titanium dioxide-II (Pbcn), iridium substitutional on titanium, 1 in every 8 substituted by rev-vdW-DF2 → computed widest gap near the Fermi level 0.963 eV, computed gap between filled and empty levels 0.000 eV; vs expt.: TiO2 (Pbcn): band gap 3.18 eV (powder, nanostructure, valence-loss EELS and UV-VIS diffuse reflectance)
MgCdSTe (Pmm2), bismuth substitutional on tellurium, 1 in every 8 substituted by OFR2 → computed widest gap near the Fermi level 0.463 eV, computed gap between filled and empty levels 0.000 eV
In2GaP3 (Cm) by TASK → computed widest gap near the Fermi level 1.765 eV, computed gap between filled and empty levels 1.765 eV
gallium(II) sulfide (R3̄m), tellurium substitutional on gallium, 1 in every 14 substituted by LDA → computed widest gap near the Fermi level 0.446 eV, computed gap between filled and empty levels 0.000 eV; vs expt.: GaS (3-layer polytype, R-3m): band gap 2.55 eV (film, room-temperature photoluminescence)
CsRb2IrO4 (I-4m2) by HSE (remark: doubtful) → computed widest gap near the Fermi level 1.613 eV
Ca₂SnGeTe₄ (P2/m), lead substitutional on tin, 1 in every 4 substituted by optB88-vdW → computed widest gap near the Fermi level 1.261 eV, computed gap between filled and empty levels 1.261 eV
RuSeTe (P2₁/c), bismuth substitutional on tellurium, 1 in every 8 substituted by HSE → computed widest gap near the Fermi level 0.812 eV, computed gap between filled and empty levels 0.000 eV
Ge2As2Te5 (P-3m1), Sn substituting for Ge, 12.5% Sn by HSE → computed widest gap near the Fermi level 0.482 eV, computed gap between filled and empty levels 0.482 eV
SiN2 (Pa-3), F substituting for N, 1 in 16 by HSE → computed widest gap near the Fermi level 5.768 eV, computed gap between filled and empty levels 5.768 eV
PdSe6Cl2 (P21/c) by TASK → computed widest gap near the Fermi level 1.454 eV, computed gap between filled and empty levels 1.454 eV
Mg2HgZnSe4 (I-42m) by evGW@r²SCAN → computed widest gap near the Fermi level 2.390 eV, computed gap between filled and empty levels 2.390 eV
cadmium sulfide (R3m), neutral oxygen interstitial, 40-atom host supercell by r²SCAN → computed widest gap near the Fermi level 1.044 eV, computed gap between filled and empty levels 1.044 eV; vs expt.: undoped CdS (hexagonal (greenockite)): band gap 2.42 eV (direct)
Cs₂CdPb (Cmcm), potassium substitutional on cesium, 12.5% K-doped by DD-RSH-CAM (remark: doubtful: differences from other cells or methods may come from unequal k-meshes, smearings or other settings) → computed widest gap near the Fermi level 0.610 eV, computed gap between filled and empty levels 0.610 eV
stibnite antimony trisulfide, boron substitutional on antimony (3-fold site), 1 in every 24 substituted by DD-RSH-CAM → computed widest gap near the Fermi level 1.836 eV, computed gap between filled and empty levels 1.836 eV; vs expt.: undoped Sb2S3 (stibnite, Pnma): band gap 1.72 eV
Na2CdTiO4 (I-4), Pb substituting for Na (site 2 of 2), 10% Pb by HSE → computed widest gap near the Fermi level 3.019 eV, computed gap between filled and empty levels 0.910 eV, net spin moment of the cell 1 μB, largest spin moment on one atom 0.232 μB
ZrO2 (P42/nmc), Mo substituting for Zr, 1 in 8 by DSH → computed widest gap near the Fermi level 4.578 eV, computed gap between filled and empty levels 4.578 eV, net spin moment of the cell 2 μB, largest spin moment on one atom 1.757 μB; vs expt.: undoped ZrO2 (tetragonal, P42/nmc): band gap 5.8 eV